LiPt3 in P63/mmc was studied in r2SCAN meta-GGA, where its volume equals 14 Å^3/atom. Within PW91, La₂S₃ in P-3m1, no. 164 is found to have a volume of 27 Å^3/atom. In the lab, La2S3 (Pnma) shows a volume of 25.78 Å³/atom (diffraction). Within DFT (PBE), LiLuO₂ in R-3m, no. 166 is found to have a volume of 12 Å^3/atom. Sr₂MgIrO₆ in I4/m, no. 87 was studied in r2SCAN meta-GGA, where its volume equals 12 Å^3/atom. Within r2SCAN meta-GGA, HgH₂ in P4₂/mnm, no. 136 is found to have a volume of 16 Å^3/atom. NiSi in Pmmn, no. 59 (-1.5% [001] uniaxial strain) was studied in MS2, where its volume equals 11 Å^3/atom. As measured, unstrained NiSi (Pnma) has a volume of 12.15 Å³/atom (diffraction). Within PET-MAD-S 1.6 (machine-learned potential), W₂Nb in I4/mmm, no. 139 is found to have a volume of 17 Å^3/atom. Tl2ZrSnS4 in C2/c was studied in r2SCAN meta-GGA, where its volume equals 25 Å^3/atom. Ho₄O₅Cl₂ in R-3m, no. 166 was studied in r2SCAN+D4, where its volume equals 16 Å^3/atom. TiTaAl2 in P4/mmm was studied in DFT-LDA, where its volume equals 16 Å^3/atom. Within DFT (PBEsol), zincblende CdTe in F-43m, no. 216 is found to have a volume of 34 Å^3/atom. Measurements on it find a volume of 34.01 Å³/atom (diffraction). Within r2SCAN meta-GGA, Cs₄Ni₃IrO₈ in C2/m, no. 12 is found to have a volume of 20 Å^3/atom. Within r2SCAN meta-GGA, Li₅Zn₂Ge₂ in P-3m1, no. 164 (NSP calculation) is found to have a volume of 14 Å^3/atom. Within MACE-MPA-0+D3(BJ) (machine-learned potential), cubic antiperovskite K₃AuO ((001) biaxial strain, ε = -1.5%) is found to have a volume of 27 Å^3/atom. In experiments on unstrained K3AuO (Pm-3m), the volume is 28.78 Å³/atom (diffraction). Within r2SCAN meta-GGA, RaSn₃ in P6₃/mmc, no. 194 is found to have a volume of 34 Å^3/atom. Be₅AlC₃ in R-3m, no. 166 was studied in r2SCAN meta-GGA, where its volume equals 8 Å^3/atom.